With DFT (r2SCAN), we obtain for orthorhombic Ga3Na8RbP6 (Pnma) a total magnetic moment per atom of 0.0 μB per atom.
Calculations on trigonal LaSrLiI6 (P-31c) with DFT (r2SCAN) yield a total magnetic moment per atom of 0.0 μB per atom.
Calculations on TaNi3 (Pmma) with DFT (r2SCAN) yield a total magnetic moment per atom of 0.0 μB per atom.
Calculations on La3Sn3As2 (Cmcm) with DFT (r2SCAN) yield a total magnetic moment per atom of 0.0 μB per atom.
With DFT (r2SCAN), we obtain for tetragonal Mn2Li2OS2 (I4/mmm) a total magnetic moment per atom of 0.0 μB per atom.
With DFT (PBE), we obtain for monoclinic Mg2CaBa3Ge3 (P21/m) a total magnetic moment per atom of 0.0 μB per atom.
With r2SCAN+rVV10, we obtain for trigonal CoTeI (P3m1) a total magnetic moment per atom of 0.0 μB per atom.
Calculations on La2GeI2 (P-3m1) with r2SCAN+rVV10 yield a total magnetic moment per atom of 0.0 μB per atom.
Calculations on tetragonal Zn12Y (I4/mmm) with DFT (PBE) yield a total magnetic moment per atom of 0.0 μB per atom.
With r2SCAN0, we obtain for tetragonal MgRb2Cl4 (I4/mmm) a total magnetic moment per atom of 0.0 μB per atom.
Calculations on monoclinic Sn2WFe (P21) with DFT (PBEsol) yield a total magnetic moment per atom of 0.5 μB per atom.
Calculations on tetragonal UPTe (I4/mmm) with r2SCAN+rVV10 yield a total magnetic moment per atom of 0.0 μB per atom. Experiment gives it a saturation moment per atom of 0.4567 μB (5 K, spontaneous moment from easy-axis magnetisation).
Calculations on hexagonal Li2GeO3 (P61) with DFT (r2SCAN) yield a total magnetic moment per atom of 0.0 μB per atom.
With vdW-DF-cx, we obtain for TlSbS2 (R-3m) a total magnetic moment per atom of 0.0 μB per atom.
Calculations on orthorhombic Be2LiH5 (C2221) with DFT (PBE) yield a total magnetic moment per atom of 0.0 μB per atom.
Calculations on tetragonal SnCdGeS4 (I-4) with r2SCAN+rVV10 yield a total magnetic moment per atom of 0.0 μB per atom.